## Ti₂TaHfN₄ (space group I4̄m2)
DFT (LDA) results
density of states within about 0.2 eV of the Fermi level: 0.412 states/eV per atom

## AgRhCu₂ (space group P3m1)
DFT-PBEsol results
volume: 13.4 Å³/atom

## rutile stannic oxide
PBE+D3 results
volume: 12.7 Å³/atom
experimental value: volume 11.91 Å³/atom (diffraction)

## WC-type NbN (space group P-6m2), (11-20) surface, 10.3 Å film
DFT-PBE results
remark: doubtful: it includes the strain energy of another functional's geometry
surface energy: 2.89 J/m2

## NaSnTa2S4 (space group P3m1)
DFT-r2SCAN results
formation energy: -1.15 eV/atom

## NiAs-type chromium monosulfide
r2SCAN+rVV10 results
density: 4.43 g/cm³
energy above competing phases: 25 meV/atom
cohesive energy: 4.29 eV/atom
states at Fermi level: 0.42 per eV per atom
experimental value: density 4.85 g/cm³ (hexagonal); CrS (phase not stated): cohesive energy 824 kJ/mol, or 4.27 eV per atom (heats of formation)

## Sc₂PuB₂ (space group P6̄m2)
DFT-PBE results
volume: 15.7 Å³/atom

## LiH (space group Fm-3m)
DFT-PBEsol results
volume: 7.8 Å³/atom
experimental value: volume 8.45 Å³/atom (diffraction)

## Mo₂Ti (space group I4/mmm)
PET-MAD-S 1.6 (machine-learned potential) results
elastic constant C44: 63.31 GPa
Poisson's ratio (Hill average): 0.303
longitudinal speed of sound in a polycrystal: 5.589 km/s
transverse speed of sound in a polycrystal: 2.972 km/s
elastic Debye temperature: 392.6 K

## 21R-SiC (space group R3m), +2.4% biaxial strain in the (0001) plane
EDIP (force field) results
energy relative to the unstrained cell: 18.32 meV/atom
mean in-plane stress, positive in tension: 11.45 GPa

## ZrMgHo₂As₄ (space group P4/mmm)
DFT-PBEsol results
mean linear thermal expansion at 300 K in the full quasi-harmonic approximation by PBEsol: 12.0 10⁻⁶/K
share of the other modes' expansion at 300 K that stiffening modes cancel, by PBEsol: 2 %

## B₂NP (space group Amm2), -1.5% uniaxial strain along [100]
r2SCAN+rVV10 results
energy relative to the unstrained cell: 3.584 meV/atom
uniaxial stress, positive in tension: -7.216 GPa

## Li2HgSeI2 (space group Cmc21)
r2SCAN+rVV10 results
volume: 30.7 Å³/atom

## AlCuRb₂P₂ (space group P4₂/m)
DFT-HSE06 results
net magnetic moment: 0.00 μB/atom

## TlIrLi₂H₆ (space group R3̄)
r2SCAN+rVV10 results
energy above competing phases: 43 meV/atom

## Ni2Ga3 (space group P-3m1)
DFT-r2SCAN results
formation energy: -0.43 eV/atom